Computed values

Calculations on CaGa$_{2}$As$_{2}$ (No. 194) with r²SCAN + spin-orbit coupling (remark: The undoped crystal's own electrons and holes change the coefficient by 10 μV/K or more up to 10¹⁸ per cm³ at 600 K and up to 10¹⁹ at 900 K, and the second set's often at heavier doping and lower temperature too. Those values hang on the gap, and on giving electrons and holes the same relaxation time. r2SCAN usually makes a gap too narrow. HSE06 gives these bands a gap of 0.47 eV) yield a undoped conductivity over relaxation time (a, 300 K) of 0.0058 ×10¹⁸ per Ω m s, a undoped conductivity over relaxation time (a, 600 K) of 0.19 ×10¹⁸ per Ω m s, a undoped conductivity over relaxation time (a, 900 K) of 0.84 ×10¹⁸ per Ω m s, a undoped conductivity over relaxation time (c, 600 K) of 0.57 ×10¹⁸ per Ω m s and a undoped conductivity over relaxation time (c, 900 K) of 2.2 ×10¹⁸ per Ω m s.
Calculations on Pt$_{6}$Ag$_{5}$ (No. 12) with r²SCAN yield a mean Bader charge (Pt) of -0.18 e and a mean Bader charge (Ag) of 0.22 e.
With r²SCAN+rVV10, we obtain for InAlSe$_{3}$ (No. 36) (at 300 kelvin) a median speed (heat carriers along the best direction) of 1.6 km/s and a median lifetime (heat carriers along the best direction) of 20 ps.
Calculations on the Y$_{3}$Pt/a-Al$_{2}$O$_{3}$ interface with r²SCAN with HSE06 band edges (remark: a learned potential made the glass; doubtful) yield a hole barrier of 4.981 eV.
Calculations on a (110)-oriented strontium orthostannate surface (No. 64) (7.8 Å thin film) with r²SCAN yield a calculated band gap of 2.95 eV. Experimentally, bulk Sr2SnO4 (Cmce) has an optical gap of 4.6 eV (roughly, at an unstated temperature, by optical absorption).
Calculations on ordered In$_{0.5}$Al$_{0.5}$Te (No. 140) with r²SCAN+rVV10 yield a volume of 30.3 Å³ per atom.
Calculations on Ca$_{2}$YCu$_{2}$ (No. 127) with r²SCAN yield a field gradient Vzz (Cu) of -2.30 ×10²¹ V/m², a field gradient's asymmetry (Cu) of 0.17, a quadrupole coupling size (Cu) of 12.2 MHz and a highest NQR line (Cu) of 6.15 MHz.
With HSE06, we obtain for BaF2 (P63/mmc) a calculated smallest direct gap of 8.182 eV, a hole mass (harmonic mean over directions) of 2.343 m_e and a median energy of the optical transitions of 15.26 eV. Experiment gives BaF2 (Fm-3m) a smallest direct gap of 11.0 eV (far-UV reflectance).